Computed values

intermetallic Fe2PtPd (No. 123) | BLYP+SOC | computed band gap 0.0 eV
FeSi-type RuGe, uniaxial strain ∥ [111]: +1% | BEEF-vdW (remark: doubtful: the gap is so narrow that the bands may be crossed or inverted) | computed band gap 0.1 eV [experiment: unstrained RuGe (B20 cubic, P213): band gap 0.15 eV (ceramic, electrical resistivity)]
TbSb3S6 (P21/m) | HSE06 hybrid DFT (remark: 4f levels left out) | computed band gap 1.5 eV
C24H10N2Na2O18Zn4 (No. 12) | HSE06 hybrid DFT | computed band gap 4.4 eV
cesium erbium sulfide (CsErS2) (No. 194) | HSE06 hybrid DFT (remark: 4f levels left out) | computed band gap 3.1 eV
ScInN2 (I41/amd), +1.5% biaxial strain in the (001) plane, other dimensions held | HSE06 hybrid DFT | computed band gap 2.4 eV
LaCu2GaSn (P4/nmm) | r2SCAN meta-GGA | computed band gap 0.0 eV
zinc metagermanate ilmenite | HSE06 hybrid DFT | computed band gap 4.5 eV
lanthanum palladium nitride (La3PdN) (No. 62) | r2SCAN meta-GGA | computed band gap 0.0 eV
tantalum titanium niobium silicide (TaTiNb4Si4) (No. 83), +1% biaxial strain parallel to (001) | HSE06 hybrid DFT | computed band gap 0.0 eV
magnesium zinc oxide (MgZnO2) (No. 166), ε = +1.6% along [0001], all other strain components zero | MVS | computed band gap 3.1 eV [experiment: Mg0.5Zn0.5O (alloy): band gap 4.5 eV (film, metastable solid solution)]
calcium yttrium molybdenum oxide (CaYMo2O6) (No. 6) | HSE06 hybrid DFT | computed band gap 1.4 eV
CaSb2O4 (No. 139), lattice parameters set to CaIn2O4 values | HSE06 hybrid DFT | computed band gap 2.3 eV
Be2C3 (Pnnm), +1.2% uniaxial strain along [010] | DSH | computed band gap 2.0 eV
manganese gallium silicide (Mn2Ga2Si) (No. 164) | HSE06 hybrid DFT | computed band gap 0.0 eV
rubidium praseodymium plutonium oxide (Rb2PrPuO6) (No. 225) | HSE06 hybrid DFT (remark: 4f levels left out) | computed band gap 3.3 eV
intermetallic Ba3Sr4Ca (No. 71) | r2SCAN meta-GGA | computed band gap 0.0 eV
GeCrTe3 (R-3) | rVV10 | computed band gap 0.2 eV [experiment: band gap 0.6 eV (indirect, approximate)]
Co4GeB (No. 62) | r2SCAN meta-GGA | computed band gap 0.0 eV
BaGaO(BO3) (Pccn) | HSE06 hybrid DFT | computed band gap 5.8 eV
Tl2Mn(H2P2O7)2·2H2O (No. 2) | r²SCAN+U | computed band gap 4.1 eV
WO3 (P21/c) | HSE06 hybrid DFT | computed band gap 3.1 eV [experiment: WO3 (phase not stated): band gap 2.7 eV (indirect, approximate)]
zirconium tin oxide (ZrSnO4) (No. 113), superlattice with 2/2 periodicity | HSE06 hybrid DFT | computed band gap 4.5 eV
zirconium tin oxide (ZrSn2O6) (No. 162) | DD-RSH-CAM | computed band gap 6.3 eV
Ag2InAlO2Se2 (No. 1) | r2SCAN meta-GGA | computed band gap 0.6 eV
Ce2Ta2O7Cl2 (C2/m) | HSE06 hybrid DFT | computed band gap 2.6 eV
zirconium tantalum aluminum carbide (Zr3Ta2AlC2) (No. 156) | HSE06 hybrid DFT | computed band gap 0.0 eV
In4GaAs4Sb (No. 119), +1.5% biaxial strain parallel to (001) | HSE06 hybrid DFT | computed band gap 0.2 eV
(NH4)2MnCl4·2H2O (No. 121) | HSE06 hybrid DFT | computed band gap 5.2 eV
Na2UO2(P2O7) (Pna21) | r2SCAN meta-GGA | computed band gap 2.6 eV
hafnium tantalum selenide (HfTa2Se4) (No. 12) | DFT-LDA | computed band gap 0.0 eV
thallium titanium tungsten oxide (Tl2TiW3O12) (No. 166) | HSE06 hybrid DFT | computed band gap 3.9 eV